Experiment gives NiO (Fm-3m) a shear modulus of 90.8 GPa (at 298 K, from the elastic constants), a Young's modulus of 231.9 GPa (single crystal, 298 K), a Poisson's ratio of 0.28 (single crystal, 298 K), a C11 of 271 GPa (298 K, ultrasonic) and a C12 of 125 GPa (298 K, ultrasonic). Calculations on NiO (Fm-3m, cubic) with BLYP yield an isotropic shear modulus of 73.7 GPa, an isotropic Young's modulus of 194 GPa, an isotropic Poisson's ratio of 0.315, an elastic constant C11 of 290 GPa, an elastic constant C12 of 116 GPa and an elastic constant C13 of 116 GPa. In experiments on Os (P63/mmc), the shear modulus is 275.2 GPa (single crystal, Hill average of measured single-crystal constants), the Young's modulus is 675.2 GPa (single crystal, Hill average of measured single-crystal constants), the Poisson's ratio is 0.25 (hcp, 298 K, annealed), the C11 is 749.5 GPa (single crystal, 300 K), the C12 is 229.9 GPa (single crystal, 300 K) and the C13 is 217.8 GPa (single crystal, 300 K). With vdW-DF2, we obtain for hexagonal close-packed Os an isotropic shear modulus of 210 GPa, an isotropic Young's modulus of 517 GPa, an isotropic Poisson's ratio of 0.232, an elastic constant C11 of 590 GPa, an elastic constant C12 of 176 GPa and an elastic constant C13 of 177 GPa. Experimentally, CeO2 (Fm-3m) has a shear modulus of 82.7 GPa (cubic fluorite, ceramic, ultrasonic shear sound speed and XRD density), a Young's modulus of 200 GPa (ceramic, 297 K), a Poisson's ratio of 0.311 (cubic), a C11 of 403 GPa (fluorite, single crystal, 298 K) and a C12 of 105 GPa (Brillouin scattering). Calculations on cubic CeO2 with SCAN yield an isotropic shear modulus of 75.0 GPa, an isotropic Young's modulus of 199 GPa, an isotropic Poisson's ratio of 0.327, an elastic constant C11 of 365 GPa, an elastic constant C12 of 105 GPa and an elastic constant C13 of 105 GPa. In the lab, ClRb (Fm-3m) shows a shear modulus of 7.5 GPa (cubic, 293 K, polycrystalline average calculated from single-crystal elastic data), a Young's modulus of 19 GPa (polycrystal, 298 K), a Poisson's ratio of 0.295 (rock salt, 298 K, Hill average of single-crystal elastic constants, ultrasonic pulse), a C11 of 36.53 GPa (300 K) and a C12 of 6.12 GPa (cubic, single crystal, 300 K). Calculations on rock-salt ClRb (Fm-3m, cubic) with optB86b-vdW yield an isotropic shear modulus of 8.47 GPa, an isotropic Young's modulus of 21.9 GPa, an isotropic Poisson's ratio of 0.293, an elastic constant C11 of 44.5 GPa, an elastic constant C12 of 4.2 GPa and an elastic constant C13 of 4.2 GPa.